DFT results

GFN1-xTB (tight binding) run on Si2CGe in Pmn21, #31, +2.4% shear strain between [001] and [010] finished: N(E) within ~0.2 eV of E_F = 0.059 states/eV per atom, total energy per atom referenced to zero strain = 2.691 meV/atom, shear stress component = 2.220 GPa
r²SCAN run on WMo2Si6 in C222, #21 finished: E_f = -0.38 eV/atom
r2SCAN+rVV10 run on SrSnBi2 in P4/mmm finished: solar absorptivity of a planar surface = 21 %, plasmonic figure of merit −ε′/ε″ at 633 nm = 1.31, power reflection coefficient at 633 nm = 78 %, visible light transmission (VLT) at 10 nm film thickness = 25 %, absolute reflectance anisotropy between polarizations at 633 nm = 1 points, second-highest principal plasma energy divided by the highest = 1
r2SCAN+rVV10 run on EuMnSbF in P4/nmm finished: mass per unit volume = 6.91 g/cc, E_compound − E_competing phases = -59 meV/atom, atomization energy per atom = 4.41 eV/atom
r2SCAN+U run on Ni9O8F2 in R-3m, #166 finished: magnetic moment per atom = 0.00 μ_B/atom
r2SCAN+U+rVV10 run on V3As2O9 in P4bm, #100 finished: computed electronic band gap = 2.15 eV
revPBE run on rock-salt NaCl in Fm-3m, at 8 GPa finished: electron effective mass = 0.39 m0
r2SCAN+rVV10 run on Bi4Be3O3 in P321, #150 finished: mass per unit volume = 6.72 g/cc, atomization energy per atom = 4.69 eV/atom, electronic density of states at the Fermi level N(E_F) = 0.027 per eV per atom
band alignment in G0W0 (on r2SCAN's bands) run on alpha-NbO(PO4), (001) facet finished: surface G₀W₀ ionisation potential (IP) = 10.68 eV, electron affinity χ of the lowest-energy surface from G_0W_0 = 4.94 eV
GGA-PBE run on Cr2F5 in C2/m, #12 finished: magnetic moment per atom = 0.00 μ_B/atom
GGA-PBE run on SrCu2Si2 in I4/mmm finished: E_f = -0.36 eV/atom
r²SCAN run on V2Ni7Ge in C2/m finished: magnetic moment per atom = 0.00 μ_B/atom
GGA-PBEsol run on rock-salt CaSe (remark: without LO-TO splitting) finished: highest-frequency Γ mode without LO–TO splitting = 182 cm⁻¹; vs observed: highest zone-centre phonon = 168 cm⁻¹ (single crystal, infrared reflection)
HSE06@PBE run on Na3AsSe3 in P213, #198 finished: computed largest energy gap near the Fermi level = 2.916 eV, computed HOMO-LUMO gap = 2.916 eV
r2SCAN+rVV10 run on Be2SbO2 in P21/c, #14 finished: computed electronic band gap = 0.33 eV
optB86b-vdW run on SbSeBr in Pnma, #62 finished: volume = 28.8 Å³ per atom